Calculated properties

crystal & symmetry & functional & formation energy [eV per atom] & experimental value \\
\hline
Ruddlesden-Popper Sr$_{2}$MoO$_{4}$ & - & r2SCAN & -2.76 & - \\
Al1 Ga2 Ni6 & C2/m & PBEsol & -0.33 & - \\
Cs2 Ge1 Hg2 I4 & I4/mmm & r2SCAN+rVV10 & -0.89 & - \\
GdPt & Pnma & HSE06 & -1.27 & formation enthalpy -218.6 kJ/mol (powder, direct synthesis calorimetry) \\
ordered Mg$_{0.5}$Cd$_{0.5}$Se & Pmn2$_{1}$ & r2SCAN+rVV10 & -1.09 & - \\
Ca13 Ir2 & P$\bar{1}$ & r2SCAN & -0.17 & - \\
ordered Ti$_{0.75}$Hf$_{0.25}$ & P6$_{3}$/mmc & PBEsol & 0.02 & - \\
MgCdGe2P4 & I-4 & HSE06 & -0.28 & - \\
Pt2 Ta1 & Cmcm & r2SCAN & -0.81 & - \\
Ba1 La3 Mn4 O12 & Pmm2 & r2SCAN+U & -2.90 & - \\
KLiSO4 & Pna21 & r2SCAN & -2.05 & - \\
B2 MgAg & Pm$\bar{3}$m & BEEF-vdW & -0.22 & formation enthalpy -37.6 kJ/mol, or -0.195 eV/atom (B2) \\
Al3 Ru4 & R$\bar{3}$ & r2SCAN & -0.57 & - \\
As4 Ge1 Sn1 Zn2 & I$\bar{4}$ & r2SCAN & -0.24 & - \\
Ca1 Ni2 Sb2 & I4/mmm & r2SCAN & -0.52 & - \\
KAg23Ni7InF48 & P-1 & r2SCAN+U & -1.63 & - \\